Measured properties

Y(MnSn)6 (P6/mmm, 13 atoms per cell, X-ray diffraction) by measurement -> cell volume V 239.3 Å³, or 18.41 Å³ per atom
Ti (β, bcc, Im-3m, 2 atoms per cell) by measurement -> cell volume V 36.26 Å³, or 18.13 Å³ per atom
NaF (rock salt, Fm-3m, Z = 4) by measurement -> cell volume V 99.19 Å³, or 12.40 Å³ per atom
SrI2 (Pbca, 24 atoms per cell, diffraction) by measurement -> cell volume V 988.4 Å³, or 41.18 Å³ per atom